Computed values

La<sub>3</sub>RhC<sub>4</sub> (C2/m, monoclinic) by r2SCAN meta-GGA => energy above hull 34 meV/atom, cohesive energy 6.37 eV/atom, states at Fermi level 0.22 per eV per atom, unenhanced Sommerfeld coefficient 4.24 mJ/(mol K²), density 6.60 g/cm³
amorphous Al91Zr9 oxynitride with 41% N by r2SCAN+rVV10 (remark: a learned potential made the glass) => vibrational entropy at 300 K 1.55 k_B per atom, zero-point energy 90.6 meV/atom
Nb5Cu (P2/m) by PBEsol+DMFT => electronic heat capacity coefficient γ 18.090 mJ/(mol K²)
Ir<sub>2</sub>OsTe<sub>6</sub> (Pnma, orthorhombic), element: Te by r2SCAN, harmonic => ratio of the lowest phonon gap's upper edge to its lower (1 if there is no gap) by r2SCAN 1, zero-point energy by r2SCAN 27.4 meV per atom, vibrational entropy at 298 K by r2SCAN 320.4 J/(mol K), mean frequency of Te's vibrations by r2SCAN 151 cm⁻¹, mean force constant of Te by r2SCAN 185 N/m, root-mean-square displacement of Te along one axis at 0 K by r2SCAN 0.0317 Å
La<sub>2</sub>PdAl<sub>3</sub> (P6<sub>3</sub>/mmc, hexagonal) by r2SCAN meta-GGA => energy above hull 15 meV/atom, cohesive energy 4.46 eV/atom, states at Fermi level 0.57 per eV per atom, unenhanced Sommerfeld coefficient 8.04 mJ/(mol K²), density 5.98 g/cm³
TaNbS4 (P-3m1), -2% biaxial strain in the (0001) plane by PBEsol+DMFT => electronic heat capacity coefficient γ 12.024 mJ/(mol K²)
Sc<sub>2</sub>CoCu (Fm-3m, cubic) by a learned potential, quasi-harmonic to first order, at constant pressure, without any electrons' part, on a structure that the potential relaxed and DFT didn't => heat capacity at constant pressure at 300 K by a learned potential 95.2 J/(mol K)
BiSb<sub>2</sub>Se<sub>4</sub> (Cmcm, orthorhombic) by r2SCAN+rVV10 => energy above hull 106 meV/atom, cohesive energy 2.93 eV/atom, states at Fermi level 0.45 per eV per atom, unenhanced Sommerfeld coefficient 7.49 mJ/(mol K²), density 6.68 g/cm³, formation energy with spin-orbit coupling -0.214 eV/atom
sulfur (S) (P3<sub>2</sub>21, trigonal) by r2SCAN+rVV10 => isochoric heat capacity (50 K) 7.4 J/(mol K), isochoric heat capacity (100 K) 12.8 J/(mol K), isochoric heat capacity (200 K) 19.0 J/(mol K), isochoric heat capacity (298 K) 21.7 J/(mol K), isochoric heat capacity (600 K) 24.0 J/(mol K), isochoric heat capacity (1000 K) 24.6 J/(mol K); vs experiment: S (Fddd): heat capacity = 22.7 J/(mol K) (298.15 K, evaluated compilation)
Sc<sub>2</sub>NiAu (Fm-3m, cubic) by r2SCAN meta-GGA => energy above hull 45 meV/atom, cohesive energy 4.65 eV/atom, states at Fermi level 0.70 per eV per atom, unenhanced Sommerfeld coefficient 6.64 mJ/(mol K²), density 8.14 g/cm³, formation energy with spin-orbit coupling -0.645 eV/atom
Pd<sub>3</sub>Cu<sub>3</sub>In<sub>2</sub> (Pmmm, orthorhombic) by r2SCAN meta-GGA => energy above hull 59 meV/atom, cohesive energy 3.91 eV/atom, states at Fermi level 0.27 per eV per atom, unenhanced Sommerfeld coefficient 5.20 mJ/(mol K²), density 10.29 g/cm³
Sc4CS (Imma) by r2SCAN meta-GGA => energy above hull 51 meV/atom, cohesive energy 5.44 eV/atom, states at Fermi level 0.63 per eV per atom, unenhanced Sommerfeld coefficient 8.94 mJ/(mol K²), density 3.19 g/cm³
Ba<sub>2</sub>CuAsP (Pmmn, orthorhombic) by r2SCAN+rVV10 => energy above hull 61 meV/atom, cohesive energy 4.04 eV/atom, states at Fermi level 0.32 per eV per atom, unenhanced Sommerfeld coefficient 3.80 mJ/(mol K²), density 5.17 g/cm³
MgNi<sub>2</sub>Te<sub>3</sub> (P6<sub>3</sub>22, hexagonal), (0001) in-plane biaxial strain of +0.8% by PBEsol+DMFT => electronic heat capacity coefficient γ 12.228 mJ/(mol K²)
nickel disulfide (NiS2) (P-3m1, trigonal) by r2SCAN+rVV10, quasi-harmonic to first order, at constant pressure, with the electrons' part, if any => heat capacity at constant pressure at 300 K by r2SCAN 66.3 J/(mol K); vs experiment: NiS2 (Pa-3): heat capacity = 70.6 J/(mol K) (298 K)
Sc<sub>4</sub>As<sub>3</sub>S (Cmmm, orthorhombic) by r2SCAN meta-GGA => vibrational entropy (50 K) 12.0 J/(mol K), vibrational entropy (100 K) 60.0 J/(mol K), vibrational entropy (200 K) 158.4 J/(mol K), vibrational entropy (298 K) 229.6 J/(mol K), vibrational entropy (600 K) 363.2 J/(mol K), vibrational entropy (1000 K) 464.0 J/(mol K)